DFT results

With r2SCAN+rVV10, we obtain for C6H16Cl2N2O3 (space group P21) a calculated least direct gap of 5.17 eV.

Calculations on BiTeO4 (space group Cc) with r2SCAN (remark: signs depend on the cell's orientation) yield a piezoelectric stress coefficient (e31) of 0.00 C/m², a piezoelectric stress coefficient (e32) of -0.22 C/m², a piezoelectric stress coefficient (e33) of -2.05 C/m² and a piezoelectric stress coefficient (e35) of -0.86 C/m².

With r2SCAN+rVV10, we obtain for C16H14S4 (space group P21/c) an energy above hull of 160 meV/atom, a cohesive energy of 4.92 eV/atom and a density of 1.51 g/cm³.

Calculations on Sr2CaBr6 (space group P42/mnm) with HSE06 yield a calculated band gap of 5.69 eV.

Calculations on the (331) face of AlCuLi2 (space group F-43m) with r2SCAN yield a surface energy of 0.97 J/m².

Calculations on In6N5As (space group P31m) with r2SCAN yield a lowest optical phonon at the zone centre (negative if imaginary) of 73.49 cm⁻¹.

Calculations on Zr4GaN3 (space group P63/mmc) with r2SCAN yield an elastic constant (C11) of 352 GPa, an elastic constant (C12) of 121 GPa, an elastic constant (C13) of 122 GPa, an elastic constant (C33) of 313 GPa and an elastic constant (C44) of 136 GPa.

With r2SCAN + spin-orbit coupling, we obtain for CaGe(SO4)3 (space group R3c) a valence spin splitting of 0.00 meV and a conduction spin splitting of 0.00 meV.

With r2SCAN, we obtain for Ir2ZnAl8 (space group C2/m) a bulk modulus of 135 GPa.

Calculations on Mn3B4 (space group Immm) (temperature: 600 K) with r2SCAN yield a cubic forces at classical thermal displacements percent of harmonic of 20, a four phonon percent of heat carrying phonons scattering of 5 and a tunnelling percent of conductivity of 1.

With HSE06 + spin-orbit coupling, we obtain for Ba2LaSnS5 (space group Cmc21) a undoped conductivity over relaxation time (300 K) of 99 ×10¹⁸ per Ω m s, a undoped conductivity over relaxation time (600 K) of 99 ×10¹⁸ per Ω m s and a undoped conductivity over relaxation time (900 K) of 99 ×10¹⁸ per Ω m s.

With r2SCAN+rVV10, we obtain for La4MnCl5 (space group C2/m) a volume of 26.1 Å³ per atom.

Calculations on ordered MgTe0.5S0.5 (space group I-42d) (ion: Mn2+, site: Mg) with a hybrid's calculation of manganese's light (HSE06 ΔSCF on r2SCAN+U's structure, scaled to measurement) yield an energy of Mn²⁺'s emission of 2.144 eV.

Calculations on Cd2SnSiBi4 (space group I-42m) with PBEsol yield a volume of 35.2 Å³ per atom.

With r2SCAN, we obtain for NbI5 (space group P-1) a formation energy of -0.55 eV per atom. As measured, NbI5 (phase not stated) has a formation enthalpy of -268.6 kJ/mol (298 K).

With r2SCAN, we obtain for EuAlF6 (space group Fm-3m) a mean electron effective mass of 24.00 electron masses.

With HLE16, we obtain for Cu2CaSiTe4 (space group I-42m) a mean electronic relative permittivity of 6.747 and a long-wavelength refractive index (mean over directions) of 2.598.

With PBEsol, we obtain for Pd4Nb5P4 (space group I4/m) a shear modulus of 84 GPa and a Young's modulus of 224 GPa.

With r2SCAN, we obtain for AgPd2Rh (space group R-3m) a states at the Fermi level per eV per atom of its element (Rh 4d) of 1.68, a states at the Fermi level per eV per atom of its element (Pd 4d) of 0.89 and a states at the Fermi level per eV per atom of its element (Ag 4d) of 0.081.

With HSE06 + spin-orbit coupling, we obtain for the junction between Cd0.5Mg0.5S0.6875Te0.3125 and MgS1−xTex (x = 0.375), coherently strained to (001)-oriented CdS0.125Se0.875 an electron barrier from the first layer into the second of 0.789 eV, a hole barrier from the first layer into the second of 0.113 eV, a calculated first layer's gap of 1.976 eV and a calculated second layer's gap of 2.877 eV.

Calculations on PbO (space group P212121) with MACE-MPA-0 (machine-learned potential) yield a volume of 21.0 Å³ per atom. In experiments on PbO (P4/nmm), the volume is 19.64 Å³/atom (diffraction).

Calculations on In on Si's site next to interstitial Ni in diamond cubic Si (space group Fd-3m) with HSE06 yield a binding energy (positive if they attract) (Fermi level at the valence band's top) of 0.74 eV, a binding energy (positive if they attract) (Fermi level at mid-gap) of 0.18 eV, a binding energy (positive if they attract) (Fermi level at the conduction band's bottom) of 0.10 eV and a binding energy (positive if they attract) (between neutral defects) of 0.62 eV.

With r2SCAN shifted to the HSE06 gap, we obtain for InIrZrMg (space group F-43m) a refractive index at long wavelengths of 4.18, an electronic permittivity of 17.4, a refractive index at 589 nm of 6.68, an onset of direct absorption at 1 per μm of 1.89 eV, a calculated onset above band gap of 0.78 eV and an onset of direct absorption at 10 per μm of 2.11 eV.

Calculations on Sn8Ba13Si6P22 (space group I-42m) with r2SCAN+rVV10 yield a mean Bader basin volume (Ba) of 27.8 Å³, a mean Bader basin volume (Sn) of 29.3 Å³, a mean Bader basin volume (Si) of 8.6 Å³ and a mean Bader basin volume (P) of 31.0 Å³.